DFT results

r2SCAN+rVV10 gives Be4KAs3 (P4/mmm) a density of 3.63 g/cc, a formation energy with respect to competing phases of -38 meV/atom and an atomisation energy per atom of 3.57 eV per atom.
HSE06 gives Pd3Tl2Se4 (Fmmm) a calculated bandgap energy of 0.7 eV.
r2SCAN gives BiYO2Se (I4mm) a static dielectric constant ε0 of 40.
r2SCAN predicts that MoWSi (F-43m) (at the lattice parameters of WRuSi) has a lowest q = 0 optical phonon frequency ν_opt (minus sign if imaginary) of 220.2 1/cm.
r2SCAN gives SnCaBaS4 (I-4) an electron band mass of 2.16 m₀.
PBE predicts that VNbC (P3m1) has a ΔEf of -0.5 eV per atom.
HSE06 predicts that RbCsP2H4 (Pm) has a calculated bandgap energy of 2.9 eV.
r2SCAN predicts that Li3PO2S2 (P21/c) has a calculated bandgap energy of 4.2 eV.
PBEsol, harmonic gives SnBeTh (P63/mmc) (element: Sn) a minimum PBEsol ω_opt at Γ (< 0 if imaginary) of 98 1/cm, a GGA-PBEsol frequency of the top Gamma-point phonon excluding the LO shift of 510 1/cm, a min ωph(q) over cell-doubling q (PBEsol, < 0 if imaginary) of 52 1/cm, a PBEsol minimum phonon frequency ω_min (negative if imaginary, otherwise set to 0) of 0 1/cm, an ω_max (PBEsol phonons) of 521 1/cm and a PBEsol mean phonon frequency ⟨ω⟩ of 213 1/cm.
GFN1-xTB (tight binding) predicts that Ga2PAs (R-3m) has a volume of 19 Å³ per atom.
PBEsol predicts that InSc4N5 (Immm) has a bulk modulus K of 209 GPa.
PBE gives LaAsO3(001) surface (P21/m) (18.2 Å thick layer) a surface energy γ of 0.4 J/m2.
r2SCAN, of the electrons alone, at long wavelengths predicts that TcNb3Cs2O12 (R3m) has a refr. index of 2.237 and a birefringence Δn of 0.022.
HSE06 gives RbFeS2O8 (P-3) a band gap narrowing due to parallel spin alignment (HSE06) of 0.03 eV and a HSE06 energy gap of the FM spin configuration of 3.69 eV.
MACE-MPA-0 (machine-learned potential) predicts that SiGe (P-6m2) has a ΔEf of 0.0 eV per atom.
HSE06 predicts that Cr2SeSBr2 (Pmm2) has a calculated bandgap energy of 1.4 eV.
LDA gives Pd (Fm-3m) (at 15 GPa) a density of states within about 0.2 eV of the Fermi energy of 1.958 states/eV per atom and a mean carrier speed at the Fermi energy of 3.217 10⁵ m/s.
PET-OMat-S (machine-learned potential) predicts that B2NP (P3m1) (under biaxial strain of -0.75% in the (0001) plane) has a strain energy of 1.395 meV/atom and a half-trace of the in-plane stress tensor (compression negative) of -3.541 GPa.
Boltzmann equation in r2SCAN gives scheelite-type BiLiF4 (temperature: 300) an average lattice thermal conductivity at 300 K from the Boltzmann transport equation with r2SCAN of 2.07 W/m-K.
In experiments on AlRu2Nb (Fm-3m) at ambient pressure, the volume is 14.43 Å³/atom (diffraction). PET-OMAD-S (machine-learned potential) gives L21 AlRu2Nb (under an applied pressure of 6 GPa) a volume of 14 Å³ per atom.
evGW0 gives boron phosphate (BPO4) (C2221) a calculated bandgap energy of 11.1 eV.
r2SCAN+rVV10 gives β-PbO (Pbcm) a modulus of rigidity (G) of 15 GPa and an elastic modulus of 38 GPa.
PBE+D3(BJ) predicts that a sheet of Zn2AsBr (two layers, turned 180°, Br over As) (remark: doubtful) has an E_vac − EF of 4.2 eV.
r2SCAN+rVV10 predicts that CaBeF4 (I41/amd) has a ΔEf of -3.9 eV per atom.